Calculated properties

Ir (space group Cmcm) by optB86b-vdW -> atomic volume 14.4 Å3/atom [expt.: Ir (Fm-3m): volume = 14.15 Å³/atom (diffraction)]
TiB3 (space group R-3m) by r²SCAN -> atomic volume 8.5 Å3/atom